Rh$_{2}$RuY$_{3}$ (No. 65) was studied in r2SCAN meta-GGA, where its volume equals 19.8 Å³/atom.
Within r2SCAN meta-GGA, Y2RhPt3In2 (P3m1) is found to have a volume of 20.0 Å³/atom.
CaCO3 (P321) was studied in r2SCAN meta-GGA, where its volume equals 12.3 Å³/atom. Measurements on CaCO3 (R-3c) find a volume of 12.25 Å³/atom (diffraction).
InZnAsSe (No. 160) was studied in HSE06 hybrid DFT, where its volume equals 26.0 Å³/atom.
keatite (SiO2) (P43212) was studied in non-SCC DFTB (tight binding), where its volume equals 13.4 Å³/atom. Experiment gives SiO2 (P43212) a volume of 13.34 Å³/atom (diffraction).
Within DFT (PBEsol), W2Pt3 (P3m1) (at 12 GPa) is found to have a volume of 14.7 Å³/atom.
Within DFT-LDA, Po3Bi2 (R-3m) is found to have a volume of 35.2 Å³/atom.
Heusler MnRu$_{2}$Si was studied in r²SCAN0, where its volume equals 12.7 Å³/atom.
Within SevenNet-l3i5 (machine-learned potential), Mn4GaSi3 (R3) is found to have a volume of 12.0 Å³/atom.
Within r2SCAN meta-GGA, ordered Mg$_{0.5}$Zn$_{2.5}$Hf$_{2}$ (No. 123) is found to have a volume of 17.6 Å³/atom.
Within r²SCAN+rVV10, UAg$_{2}$Rb$_{2}$Se$_{4}$ (No. 12) is found to have a volume of 27.8 Å³/atom.
Within r2SCAN meta-GGA, ScZrZn2 (P4/mmm) is found to have a volume of 18.4 Å³/atom.
Within r2SCAN meta-GGA, Pd2Au3 (C2/m) is found to have a volume of 16.4 Å³/atom.
Within BEEF-vdW, GaAuMg (No. 216) is found to have a volume of 21.2 Å³/atom. Experimentally, GaAuMg (P-62m) has a volume of 17.62 Å³/atom (296 K, diffraction).
Within r2SCAN meta-GGA, ZnNa$_{6}$O$_{4}$ (No. 186) is found to have a volume of 13.0 Å³/atom.
Hf$_{4}$GeN$_{3}$ (No. 194) was studied in r2SCAN meta-GGA, where its volume equals 13.3 Å³/atom.